crystal & space group & case & method & result & measured \\
\hline
BaAg$_{2}$S$_{2}$ & P$\bar{3}$m1, trigonal & - & DFT (r2SCAN) & formation energy -1.05 eV/atom & - \\
Ru & Fm$\bar{3}$m, cubic & - & DFT (PBEsol) & average volume per atom 13.4 Å³ per atom & Ru (P63/mmc): volume = 13.55 Å³/atom (diffraction) \\
Si$_{4}$Ge$_{3}$C & P$\bar{4}$3m, cubic & - & DFT (PBE) & incompressibility 92 GPa & - \\
Cs2Fe2O3F2 & R32 & - & DFT (r2SCAN) & maximum atomic magnetic moment μ$_{max}$ 3.50 Bohr magnetons; saturation magnetisation μ_0M_s 0.00 T; energy of the lowest non-ferromagnetic order relative to the ferromagnetic state -420 meV per magnetic atom & - \\
EuBeSiS$_{4}$ & I222, orthorhombic & - & r²SCAN+rVV10 & maximum atomic magnetic moment μ$_{max}$ 6.88 Bohr magnetons; saturation magnetisation μ_0M_s 0.56 T; energy of the lowest non-ferromagnetic order relative to the ferromagnetic state 2 meV per magnetic atom & - \\
ZnSe & F$\bar{4}$3m, cubic & on the lattice of ZnS & HSE06@PBE & computed direct band gap 3.176 eV & unstrained ZnSe (wurtzite, P63mc): band gap = 2.8 eV (300 K, direct) \\
wurtzite GeC & - & -1% biaxial strain in the (0001) plane & B3LYP & computed direct band gap 5.084 eV & - \\
CaZrC4 & P-1 & +1.2% biaxial strain in the (001) plane & MACE-MPA-0 (machine-learned potential) & energy relative to the unstrained structure 1.598 meV per atom; direction-averaged in-plane stress σ$_{ip}$ (positive for tension) 1.576 GPa & - \\
ordered Mg$_{0.5}$Zn$_{0.5}$O & R$\bar{3}$m, rhombohedral & - & r²SCAN+rVV10 & average volume per atom 9.4 Å³ per atom & - \\
BeF$_{2}$ & Cc, monoclinic & - & r²SCAN+rVV10 & magnetization M 0.00 μB per atom & - \\
GaBPSb & P3m1, trigonal & - & B3PW91 & computed direct band gap 2.043 eV & - \\
ScPd2Ga & Fm-3m & - & DFT (r2SCAN) & bandwidth of hyperbolic dispersion 0.00 eV; C*$_{ab}$ 22; perceptual lightness L* 68; CIE a* 21; colour coordinate b* 7; minimum plasma frequency over polarization directions 5.94 eV & - \\
SrTiF$_{6}$ & Fm$\bar{3}$m, cubic & - & DFT (r2SCAN) & calculated density 2.63 g/cm³; formation energy with respect to competing phases 14 meV per atom; cohesive energy per atom 5.38 eV/atom & - \\
NaGe$_{2}$N$_{3}$ & Cmc2$_{1}$, orthorhombic & - & DFT (r2SCAN) & calculated density 4.78 g/cm³; cohesive energy per atom 4.21 eV/atom & - \\
KIr$_{2}$B$_{2}$ & I4/mmm, tetragonal & - & r²SCAN+rVV10 & calculated density 8.27 g/cm³; cohesive energy per atom 6.02 eV/atom; DOS at the Fermi level 0.24 per eV per atom & - \\
ZrTeCl$_{2}$ & Imm2, orthorhombic & - & r²SCAN+D4 & computed band gap 0.00 eV & - \\